Within DFT-r2SCAN, HfSn3 (No. 10) is found to have a crystal density of 8.38 g/cm^3, an energy relative to competing phases of 52 meV atom⁻¹, a cohesive energy of the solid of 4.18 eV per atom and a total density of states (TDOS) at E_F of 0.35 per eV per atom.
Within r2SCAN+rVV10, GeTeS (No. 9) is found to have a magnetic moment of 0.00 Bohr magnetons per atom.
Within DFT-r2SCAN, NiPd2Pt6 (No. 12) is found to have a magnetic polarization J of 0.28 T and a spin polarization at the Fermi level of -17 %.
Within DFT-PBEsol, Na incorporated on the K sublattice in KBS2 (No. 167) (1 out of 6) is found to have a ΔE_sub of 0.46 eV.
Within r2SCAN+rVV10, RbLaSeS (No. 160) (absolute temperature 600 K) is found to have a κ_ph of 1.4 W/(m K), a k_L (no isotope scattering) of 1.4 W/(m K), a polycrystalline lattice thermal conductivity (100 nm grain size) of 1.2 W/(m K), a phonon thermal diffusivity D_ph of 1.1 mm²/s, a volumetric heat capacity at constant volume of 1.28 MJ/(m³ K) and a heat-capacity-weighted anharmonic linewidth-to-frequency ratio in percent of 3.6.
NaAgLiRhH6 (No. 216) was studied in DFT-PBEsol, where its conduction-band effective mass equals 0.83 m₀.
Within PET-OMAD-S (machine-learned potential), CaAg2SnS4 (No. 121) is found to have a single-crystal elastic constant C44 of 13.59 GPa and a Poisson's ratio (Voigt–Reuss–Hill average) of 0.423.
Within DFT-r2SCAN, Ba2PbAs2O6 (No. 166) is found to have an electron density-of-states effective mass of 3.6 m₀, an effective conduction band density of states (300 K) of 1.7e+20 per cm³, an energy separation to the next conduction band of 0.01 eV, an effective hole mass of 2.2 m₀, a m*_DOS,h of 9.0 m₀ and a valence band effective density of states N_v at room temperature of 6.8e+20 per cm³.
SrNi6Zn6 (No. 71) was studied in DFT-r2SCAN, where its density of states at the Fermi energy equals 0.50 per eV per atom.
La8GeBi3Te4 (No. 166) was studied in r2SCAN+rVV10, where its interband part of Im ε(ω) at a photon energy of 0.5 eV equals 2.0, its interband part of Im ε(ω) at a photon energy of 0.75 eV equals 1.1, its interband part of Im ε(ω) at a photon energy of 1 eV equals 0.70, its interband part of Im ε(ω) at a photon energy of 1.25 eV equals 1.4, its interband part of Im ε(ω) at a photon energy of 1.5 eV equals 5.0 and its interband part of Im ε(ω) at a photon energy of 2 eV equals 6.9.
Within r2SCAN+rVV10, Cs4Re6Se13 (No. 15) is found to have a calculated energy gap of 1.26 eV.
A Cu interstitial in alpha-quartz SiO2 was studied in DFT-r2SCAN, where its metastable (0/+1) charge transition level above the VBM equals 5.47 eV.
Within r2SCAN+rVV10, C14H10ClNO6 (No. 2) is found to have an energy separation ΔE to the next valence band of 0.00 eV.
Within DFT-HSE06, Ti2TaMo2 (No. 166) (remark: doubtful: it includes the strain energy of another functional's geometry) is found to have a ΔH_f of -0.13 eV per atom.
K3Ta2S11 (No. 15) was studied in DFT-HSE06, where its calculated minimum vertical gap between the valence and conduction bands equals 2.63 eV, its calculated band gap including spin-orbit coupling equals 2.59 eV and its calculated E_g^dir (with SOC) equals 2.62 eV. When K3Ta2S11 (P21/c) is measured, the band gap is 2.21 eV (powder, diffuse reflectance).
Al3Te3I (No. 62) was studied in r2SCAN+rVV10 and r2SCAN, where its electron Fröhlich coupling constant equals 0.457, its stabilisation energy of the electron polaron equals 12 meV, its conduction-band polaron mass equals 0.38 m₀ and its average ħω_LO equals 27 meV.
Within DFT-r2SCAN, the (100) surface of CaLa2Ag3 (P4/mmm) (ending in half a plane of Ag over CaLa2) is found to have a surface energy γ of 0.93 J/m².
Mg5Pd4Al (No. 123) was studied in DFT-r2SCAN, where its K_0 equals 90 GPa.
La incorporated on the Sr sublattice in Sr3Ga2O6 (No. 139) (Wyckoff 2a (0, 0, 0), at the chemical potential limit that most favors the defect) was studied in r2SCAN with HSE06 band edges, where its formation energy with the Fermi level at midgap equals -1.19 eV.
Within RPA+ on HSE06's orbitals, Ge migration by the interstitial mechanism in SiC (3C, charge 0) (remark: HSE06's gap at that k-point is only 0.44 eV in one structure, and the RPA is unsure at small gaps; HSE06's own value at that k-point differs by 0.55 eV from that with the cell's usual sampling, so the defect's levels disperse or its state differs; The program warned of gap_may_close; this method missed its lab check) is found to have a 3D migration barrier of 1.85 eV.
Within DFT-r2SCAN, Li2AgPb (F-43m) is found to have an unscreened Drude plasma energy of 6.39 eV, a first (lowest) plasmon energy of 2.12 eV, a photon-energy span of the clear window above the plasmon of 0.00 eV, a plasmonic quality factor −ε_1/ε_2 at 633 nm of 1.5, a percentage of solar radiation absorbed by an opaque slab of 35 % and a luminous transmittance T_lum for a 10 nm thin film of 75 %.
Within r2SCAN+U, Ra2Cu3O4Cl2 (No. 139) is found to have a V_zz at the Ra nucleus of -10.8 ×10²¹ V/m², an EFG asymmetry parameter η at the Ra site of 0.01, a V_zz at the O nucleus of 8.79 ×10²¹ V/m², an EFG asymmetry parameter η at the O site of 0.52, a size of the O NMR quadrupolar coupling C_Q of 5.44 MHz and a highest ν_NQR(O) of 1.56 MHz.
Within DFT-r2SCAN, CaNi8F24 (R32) (wavelength: 555, thickness: 200) is found to have a CIE a* of 35, a b* (yellowness/blueness) of 2, a C* (CIE L*C*h) of 35, a solar absorptivity of a planar surface of 67 %, a visible light transmittance of a film 200 nm thick of 13 % and a width of the hyperbolic energy window of 0.00 eV.
Within DFT-r2SCAN, TaNb4Ru5 (No. 10) (+2.4% [001] uniaxial strain) is found to have a N(E) within ~0.2 eV of E_F of 0.614 states/eV per atom and a uniaxial normal stress (compression negative) of 5.566 GPa.